Compound; Symmetry; Case; measured; Method; Remark; ΔEf [eV atom⁻¹]
Na2ZnBr4; Pnma; -; -; r2SCAN+rVV10; -; -1.46
Cd3PbTe4; Pmm2, orthorhombic; -; -; HSE06; -; -0.49
Ni3Sb; Pm-3m, cubic; -; Ni3Sb (δ, Pmmn): formation enthalpy -75.3 kJ/mol; PET-OMat-S (machine-learned potential); -; -0.13
In2BBi3; Cm; -; -; PET-OMAD-S (machine-learned potential); -; 0.39
Zr2TaFe8Al; R3m; -; -; r2SCAN; -; -0.17
Ni2AgGa2; P4/mbm, tetragonal; -; -; r2SCAN; -; -0.23
Hf3IrAl3Si2; P-62m; -; -; r2SCAN; -; -0.76
Ru2Si; P-62m, hexagonal; -; -; rMS-RPBEl; -; -0.31
Co3CuInSn; P3m1, trigonal; -; -; r2SCAN; -; 0.25
PtAuPb2; R-3m, rhombohedral; -; -; SCAN+rVV10; -; -0.07
ZrTe2 (zirconium ditelluride); R-3m, rhombohedral; -; ZrTe2 (P-3m1): formation enthalpy -294.1 kJ/mol (powder, 298.15 K, fluorine combustion calorimetry); r2SCAN; doubtful: it includes the strain energy of another functional's geometry; -1.06
InAl3N3Sb; Cm, monoclinic; -; -; MS-PBEl; -; -0.56
Ra2LaMoO6; Fm-3m, cubic; -; -; PBEsol; -; -2.75
Cd3HgSTe3; R3m, rhombohedral; -; -; PET-OMAD-S (machine-learned potential); -; -0.34
Be5STe4; R3m, rhombohedral; -; -; PBEsol; -; -0.44
Eu2TiF8; C2/m, monoclinic; -; -; r2SCAN; -; -4.02
LaCo2SbN; Cmcm, orthorhombic; -; -; r2SCAN; -; -0.59
C6Cl4S4; P2_1/c, monoclinic; -; -; PBEsol+D3(BJ); doubtful: it includes the strain energy of another functional's geometry; 0.13
TaWCo6; P-6m2, hexagonal; -; -; r2SCAN; -; 0.00
BaAgSeF; P4/nmm; -; -; HSE06; -; -2.21
Mg2IrAg; Fm-3m; -; -; r2SCAN; -; -0.29
Mg4HfAu5; P4/mmm, tetragonal; -; -; r2SCAN; -; -0.59
Na3SrEu2Sb3; Amm2, orthorhombic; -; -; r2SCAN+rVV10; -; -0.99
BaPbTiSe4; P2_1/m, monoclinic; -; -; LDA; doubtful: it includes the strain energy of another functional's geometry; -1.16
Ge2S5; P-42_1c, tetragonal; nonmagnetic calculation; -; r2SCAN+rVV10; -; -0.28
Nb2Mo2O11; Cmm2; -; -; r2SCAN+U; -; -2.33
C4H10Al3FNO13P3; P-1; -; -; r2SCAN+rVV10; -; -1.71
Cd3Sn2Te5; C2/m; -; -; r2SCAN+SOC; doubtful: it includes the strain energy of another functional's geometry; -0.34
ScZrGa; Fmmm, orthorhombic; -; -; r2SCAN; -; -0.46
Sc2Ni3Ga9; C2/c; -; -; r2SCAN; -; -0.47
NaHTe; P2_1/m, monoclinic; -; -; HSE06; -; -0.45
TaMn2Pt9; P4/mmm, tetragonal; -; -; r2SCAN; -; -0.62